CsBe2VF8 (R-3) by r2SCAN+U -> energy above hull 5 meV/atom, density 3.29 g/cm³
SrLaPd2As2 (P-3m1) by DFT-r2SCAN -> field gradient Vzz (Sr) -2.34 ×10²¹ V/m², field gradient's asymmetry (Sr) 0.00, quadrupole coupling size (Sr) 17.2 MHz, highest NQR line (Sr) 2.87 MHz, field gradient Vzz (La) -0.96 ×10²¹ V/m², field gradient's asymmetry (La) 0.00
Sc6AsS4 (Cmcm), (001) surface, ending in half a plane of ScAs over Sc by DFT-r2SCAN -> tensile surface stress averaged over directions 0.3 N/m
bikitaite (LiAlSi2O6·H2O) (P1) by DFT-r2SCAN (remark: signs depend on the cell's orientation) -> piezoelectric strain coefficient (d31) -0.4 pC/N, piezoelectric strain coefficient (d32) 1.3 pC/N, piezoelectric strain coefficient (d33) -0.7 pC/N, piezoelectric strain coefficient (d34) -0.2 pC/N, piezoelectric strain coefficient (d35) -0.7 pC/N, piezoelectric strain coefficient (d36) 3.9 pC/N
HfW2(110) [Fd-3m]/ScAuSn(110) [F-43m] stack by r2SCAN+rVV10 (remark: this method failed a lab check: work of separation) -> work of separation 3.46 J/m²
Gd3Si5/Ge(100) by DFT-r2SCAN -> interface energy -0.21 J/m²
VMnNiPt (Pmmm) by DFT-r2SCAN -> sizes of spin moments (with spin-orbit coupling, V) 1.82 μB, sizes of spin moments (with spin-orbit coupling, Mn) 3.43 μB, sizes of spin moments (with spin-orbit coupling, Ni) 0.39 μB, net spin moment (with spin-orbit coupling) 1.82 μB per formula unit
Li3PO4 (I-42m) by SevenNet-0 (machine-learned potential) -> volume 10 Å³ per atom [measured: Li3PO4 (Pnma): volume 9.85 Å³/atom (diffraction)]
SrBiCuS3 (Cmcm) by DFT-r2SCAN -> distance to the next valence band 0.00 eV
LiVMoO6 (P2_1/m) by r2SCAN+rVV10 -> net moment 0.0 μB per atom
Sc2ZrO (P63/mmc) by DFT-PBEsol -> density of states within about 0.2 eV of the Fermi level 0.774 states/eV per atom
beta-LiAsSe2, H_i, defect formation energy minimized over growth conditions by r2SCAN with HSE06 band edges -> formation energy with Fermi level in mid gap 1.04 eV
glassy 75ZnO·25HfO2 by r2SCAN+rVV10 (remark: a learned potential made the glass) -> density 6.882 g/cm³, Young's modulus 105.441 GPa, mean coordination of the cations 4.697, mean bond length 2.024 Å, formation energy -2.251 eV/atom
vertical PdSe2/In2Se3-oct heterostructure of monolayers by r2SCAN+rVV10 with HSE06 band edges (remark: this method failed a lab check: barrier for holes) -> hole barrier from the lower sheet into the upper -0.822 eV
Y3Sc2InN6 (Cm), Pb_Y (site 2 of 3), 1 in every 6 substituted by PET-OMat-S+D3(BJ) (machine-learned potential) -> substitution energy 5.8 eV
YPt2Zn2 (I4/mmm) by DFT-r2SCAN -> shear modulus 30.3 GPa, Young's modulus 84.3 GPa, Poisson ratio 0.39, density 11.2 g/cm³, hydrostatic bulk modulus 125 GPa, universal anisotropy index 0.29